Simulation summary

C12H12O6P2Pb in #15 by DFT-HSE06 => computed least direct gap 5.37 eV, computed band gap with spin-orbit coupling 5.34 eV, computed least direct gap with spin-orbit coupling 5.36 eV
CuZn2F6 in #136 by r²SCAN+U => computed least direct gap 2.74 eV
SrGe2Si2O7 in #148 by DFT-HSE06 => computed least direct gap 4.88 eV
Ba3Ga2O6 in #139 by GW (G0W0@r²SCAN) => computed least direct gap 3.28 eV, quasiparticle weight at valence top 0.75, quasiparticle weight at conduction bottom 0.82, computed band gap with spin-orbit coupling 2.66 eV, computed least direct gap with spin-orbit coupling 3.25 eV
Ba11PbBi8W4O36 in #1 by DFT-HSE06 => computed least direct gap 3.02 eV
Ba4Hf3O10 in #139 by PBE0 => computed least direct gap 6.05 eV, computed band gap with spin-orbit coupling 5.91 eV, density 7.88 g/cm³, energy above competing phases 0 meV/atom
C19H13ClN2 in #2 by r²SCAN+rVV10 => computed least direct gap 2.72 eV
C12H16Cl2N2O in #2 by DFT-HSE06 => computed least direct gap 3.36 eV, computed band gap with spin-orbit coupling 3.35 eV
Sr8RhSi2O14 in C2 by DFT-HSE06 => computed least direct gap 2.04 eV
CrSbS3 (chromium antimony trisulfide) in #11 by DFT-HSE06 => computed least direct gap 1.14 eV, computed band gap with spin-orbit coupling 0.88 eV [measured: CrSbS3 (Pnma): band gap = 0.9 eV (resistivity against temperature)]
Na2In3GaBr6 in C2/m by r²SCAN+rVV10 => computed least direct gap 1.79 eV
orthorhombic Sb2Se3 in Pnma by DFT-HSE06 => computed least direct gap 0.89 eV, computed band gap with spin-orbit coupling 0.81 eV, computed least direct gap with spin-orbit coupling 0.81 eV [measured: smallest direct gap = 1.17 eV (orthorhombic, 298 K), band gap = 1.2 eV (orthorhombic)]
glaserite-type K3HoV2O8 by DFT-HSE06 (remark: 4f levels left out) => computed least direct gap 5.10 eV
Tl3MoNF5 in P1 by r²SCANh => computed least direct gap 2.62 eV, density 7.14 g/cm³, energy above competing phases 19 meV/atom
orthorhombic lithium thioindate by HSE06+D3 => computed least direct gap 3.47 eV [measured: band gap = 3.57 eV (orthorhombic)]
Cs2TeS3 in #14 by DFT-HSE06 => computed least direct gap 3.39 eV, computed band gap with spin-orbit coupling 3.33 eV, computed least direct gap with spin-orbit coupling 3.35 eV
Tl2PtU3O12 in #166 by DFT-HSE06 => computed least direct gap 2.97 eV, computed band gap with spin-orbit coupling 2.72 eV, computed least direct gap with spin-orbit coupling 2.72 eV
NaMnBr3 in #40 by DFT-HSE06 => computed least direct gap 4.89 eV
Sr2GeO4 (strontium orthogermanate) in #139 by DFT-HSE06 => computed least direct gap 5.00 eV, computed band gap with spin-orbit coupling 4.59 eV
CsNaTcCl6 in #163 by DFT-HSE06 => computed least direct gap 3.41 eV
Ba2MnTe3 in #63 by r²SCAN+rVV10 => computed least direct gap 1.68 eV, computed band gap with spin-orbit coupling 1.46 eV
Cs2Li2TiS4 in #132 by DFT-HSE06 => computed least direct gap 3.60 eV, computed band gap with spin-orbit coupling 3.39 eV
BaSrZn2O2Se2 in #156 by GW (G0W0@r²SCAN) => computed least direct gap 3.63 eV, quasiparticle weight at valence top 0.78, quasiparticle weight at conduction bottom 0.82, computed band gap with spin-orbit coupling 3.53 eV, computed least direct gap with spin-orbit coupling 3.53 eV
spinel cobalt orthogermanate by DFT-HSE06 => computed least direct gap 3.30 eV [measured: band gap = 3.16 eV (diffuse reflectance)]